Computed values

Calculations on CoNi2Ga (P4/mmm) (ε_[001] = -2%, uniaxial) with PBEsol+DMFT yield a Sommerfeld coefficient of 72.60 mJ/(mol K²).
Calculations on CaNi2As2 (P4/nmm) with PBEsol+DMFT yield a Sommerfeld coefficient of 8.855 mJ/(mol K²). As measured, CaNi2As2 (I4/mmm) has a Sommerfeld coefficient of 9.3 mJ/(mol K²) (from 2 to 10 K, from the heat capacity, on a single crystal).
Calculations on Ta6WMo (Cmmm) with PBEsol+DMFT yield a Sommerfeld coefficient of 20.648 mJ/(mol K²).
Calculations on CdI2-type nickel ditelluride (NiTe2) with PBEsol+DMFT yield a Sommerfeld coefficient of 4.404 mJ/(mol K²). Experiment gives it a Sommerfeld coefficient of 4.59 mJ/(mol K²) (from the low-temperature heat capacity, on a single crystal).
Calculations on HfV3P2 (I4mm) (-1.5% (110) biaxial strain) with PBEsol+DMFT yield a Sommerfeld coefficient of 15.090 mJ/(mol K²).
Calculations on BaNbAs2 (P63/mmc) with PBEsol+DMFT yield a Sommerfeld coefficient of 7.696 mJ/(mol K²).
Calculations on TaTi2O6 (P4_2/mnm) with PBEsol+DMFT yield a Sommerfeld coefficient of 24.084 mJ/(mol K²).
Calculations on WCr4 (I4/m) with PBEsol+DMFT yield a Sommerfeld coefficient of 9.345 mJ/(mol K²).
Calculations on LaRuNiAs2 (P4/nmm) with PBEsol+DMFT yield a Sommerfeld coefficient of 8.470 mJ/(mol K²).
Calculations on MnFeAs4 (P2/m) with PBEsol+DMFT yield a Sommerfeld coefficient of 31.788 mJ/(mol K²).
With PBEsol+DMFT, we obtain for Co3Pt7 (C2/m) a Sommerfeld coefficient of 175.0 mJ/(mol K²).
Calculations on Co5GaC2 (Immm) with PBEsol+DMFT (remark: not the ground state) yield a Sommerfeld coefficient of 25.768 mJ/(mol K²).